At the r2SCAN level, Mn5B2P [I4/mcm, #140] shows a formation energy relative to the convex hull of 10 meV atom⁻¹, a cohesive energy of the solid of 4.42 eV atom⁻¹, a Fermi-level density of states of 0.56 per eV per atom, an unenhanced Sommerfeld coefficient γ of 10.64 mJ/(mol K²) and a density ρ of 6.84 g/cm3.

According to r2SCAN, SnAgPu [P6_3/mmc, #194] has a formation energy relative to the convex hull of 16 meV atom⁻¹, a cohesive energy of the solid of 3.52 eV atom⁻¹, a Fermi-level density of states of 1.20 per eV per atom, an unenhanced Sommerfeld coefficient γ of 8.49 mJ/(mol K²), a density ρ of 11.03 g/cm3 and an E_form (SOC) of -0.374 eV atom⁻¹.

At the r2SCAN level, Ru3Pa [Pm-3m, #221] shows a formation energy relative to the convex hull of 0.0 meV atom⁻¹, a cohesive energy of the solid of 6.69 eV atom⁻¹, a Fermi-level density of states of 1.01 per eV per atom, an unenhanced Sommerfeld coefficient γ of 9.48 mJ/(mol K²), a density ρ of 13.71 g/cm3 and an E_form (SOC) of -0.399 eV atom⁻¹.

According to r2SCAN, ZrNb2Ru3 [Cmmm] has a formation energy relative to the convex hull of 74 meV atom⁻¹, a cohesive energy of the solid of 6.61 eV atom⁻¹, a Fermi-level density of states of 0.95 per eV per atom, an unenhanced Sommerfeld coefficient γ of 13.38 mJ/(mol K²) and a density ρ of 9.87 g/cm3.

According to r2SCAN, RhCu3Tl2F12 [C2/m, #12] has a formation energy relative to the convex hull of 20 meV atom⁻¹, a cohesive energy of the solid of 3.64 eV atom⁻¹, a Fermi-level density of states of 0.19 per eV per atom, an unenhanced Sommerfeld coefficient γ of 7.9 mJ/(mol K²), a density ρ of 5.63 g/cm3 and an E_form (SOC) of -1.847 eV atom⁻¹.

According to r2SCAN, MnP-type platinum monogermanide (PtGe) has a formation energy relative to the convex hull of 0.0 meV atom⁻¹, a cohesive energy of the solid of 5.25 eV atom⁻¹, a Fermi-level density of states of 0.24 per eV per atom, an unenhanced Sommerfeld coefficient γ of 1.12 mJ/(mol K²), a density ρ of 13.54 g/cm3 and an E_form (SOC) of -0.438 eV atom⁻¹. Measurements on it find a Sommerfeld coefficient of 1.39 mJ/(mol K²) (below 6 K, from the heat capacity, on a polycrystal) and a formation enthalpy of -91 kJ/mol (by direct synthesis calorimetry).

At the r2SCAN level, MgNiPdZn [I-4m2] shows a formation energy relative to the convex hull of 90 meV atom⁻¹, a cohesive energy of the solid of 3.38 eV atom⁻¹, a Fermi-level density of states of 0.24 per eV per atom, an unenhanced Sommerfeld coefficient γ of 2.28 mJ/(mol K²) and a density ρ of 7.76 g/cm3.

At the r2SCAN level, AlPdCoSc [F-43m, #216] shows a formation energy relative to the convex hull of 24 meV atom⁻¹, a cohesive energy of the solid of 4.81 eV atom⁻¹, a Fermi-level density of states of 0.34 per eV per atom, an unenhanced Sommerfeld coefficient γ of 3.24 mJ/(mol K²) and a density ρ of 6.62 g/cm3.

According to r2SCAN, In3AgPt12 [P4/mmm, #123] has a formation energy relative to the convex hull of 22 meV atom⁻¹, a cohesive energy of the solid of 5.20 eV atom⁻¹, a Fermi-level density of states of 0.94 per eV per atom, an unenhanced Sommerfeld coefficient γ of 35.5 mJ/(mol K²), a density ρ of 18.06 g/cm3 and an E_form (SOC) of -0.285 eV atom⁻¹.

At the r2SCAN level, Ni4HoP2 [P4_2/mnm, #136] shows a formation energy relative to the convex hull of 3 meV atom⁻¹, a Fermi-level density of states of 0.70 per eV per atom, an unenhanced Sommerfeld coefficient γ of 11.62 mJ/(mol K²) and a density ρ of 8.69 g/cm3.

At the r2SCAN level, Hf4SbAs2P [P-6m2, #187] shows a formation energy relative to the convex hull of 74 meV atom⁻¹, a cohesive energy of the solid of 5.70 eV atom⁻¹, a Fermi-level density of states of 0.24 per eV per atom, an unenhanced Sommerfeld coefficient γ of 4.48 mJ/(mol K²), a density ρ of 10.41 g/cm3 and an E_form (SOC) of -1.063 eV atom⁻¹.

According to r2SCAN, Eu3CaN2H2 [Cm, #8] has a formation energy relative to the convex hull of 11 meV atom⁻¹, a cohesive energy of the solid of 3.79 eV atom⁻¹, a Fermi-level density of states of 0.50 per eV per atom, an unenhanced Sommerfeld coefficient γ of 9.36 mJ/(mol K²) and a density ρ of 6.43 g/cm3.

At the r2SCAN level, Sc2ReB6 [Pbam] shows a formation energy relative to the convex hull of 0.0 meV atom⁻¹, a cohesive energy of the solid of 6.65 eV atom⁻¹, a Fermi-level density of states of 0.21 per eV per atom, an unenhanced Sommerfeld coefficient γ of 4.50 mJ/(mol K²), a density ρ of 6.49 g/cm3 and an E_form (SOC) of -0.778 eV atom⁻¹.

According to r²SCAN+rVV10, Bi4Sr3 [Cmcm, #63] has a formation energy relative to the convex hull of 29 meV atom⁻¹, a cohesive energy of the solid of 3.16 eV atom⁻¹, a Fermi-level density of states of 0.27 per eV per atom, an unenhanced Sommerfeld coefficient γ of 4.55 mJ/(mol K²), a density ρ of 7.35 g/cm3 and an E_form (SOC) of -0.868 eV atom⁻¹.

At the r²SCAN+U+rVV10 level, LiV3Cl8 [R-3m] shows a formation energy relative to the convex hull of 0.0 meV atom⁻¹, a Fermi-level density of states of 0.27 per eV per atom, an unenhanced Sommerfeld coefficient γ of 7.6 mJ/(mol K²) and a density ρ of 2.87 g/cm3.

At the r2SCAN level, NiRhPd [Cm] shows a formation energy relative to the convex hull of 49 meV atom⁻¹, a cohesive energy of the solid of 4.69 eV atom⁻¹, a Fermi-level density of states of 1.04 per eV per atom, an unenhanced Sommerfeld coefficient γ of 7.32 mJ/(mol K²) and a density ρ of 11.17 g/cm3.